DFT results

crystal; space group; case; experimental value; functional; result
LaRhIr2Ga2; Cmmm; -; -; PBEsol with the coupling to phonons; Sommerfeld coefficient γ 16.82 mJ/(mol K²)
BiI3; -; 2D form; -; SCAN; computed smallest direct gap 2.885 eV
alpha-LiFeO2-type LiInO2; -; -; -; PBE+D3; volume 11 Å³/atom
LaCu5; Cmcm; -; -; GGA-PBE; volume 16 Å³/atom
WZ-Al2AsP layer (thickness d = 20 µm, doping N = 4 × 10¹⁵ cm⁻³); -; -; -; VASP (PBE); "breakdown voltage 308 V; holes' ionisation threshold 2.66 eV"
Bi2PtSe2S3; P-3m1; temperature: 300; -; Boltzmann equation in PET-MAD (on a structure that the potential relaxed and DFT didn't); "mean lattice thermal conductivity at 300 K by the Boltzmann equation in a learned potential 8.70 W/(m K); lattice thermal conductivity in its best direction at 300 K by the Boltzmann equation in a learned potential 12.70 W/(m K); lattice thermal conductivity in its worst direction at 300 K by the Boltzmann equation in a learned potential 0.80 W/(m K); ratio of the best direction's lattice thermal conductivity to the worst's at 300 K by the Boltzmann equation in a learned potential 15.60; mean lattice thermal conductivity with one isotope of each element at 300 K by the Boltzmann equation in a learned potential 8.90 W/(m K); mean width of the phonons, as a share of their frequency, at 300 K by the Boltzmann equation in a learned potential 2.4 %"
GaAs: GaAs with 3 As removed, in charge state −1, structure 10a554; -; -; -; r²SCAN; energy from the start -0.41 eV
calcite-type InBO3; R-3c; -; -; GGA-PBEsol; computed smallest direct gap 3.265 eV
HfF4; Cmcm; -; HfF4 (C2/c): volume 11.89 Å³/atom (diffraction); r²SCAN; volume 11 Å³/atom
SrSn2As2; R-3m; -; volume 27.27 Å³/atom (diffraction); r²SCAN+rVV10; volume 28 Å³/atom
RaSrTh2O6; Pmc2_1; -; -; r²SCAN; formation energy -3.6 eV/atom
CeSc2In; P4/mmm; -; -; GGA-PBE; formation energy -0.2 eV/atom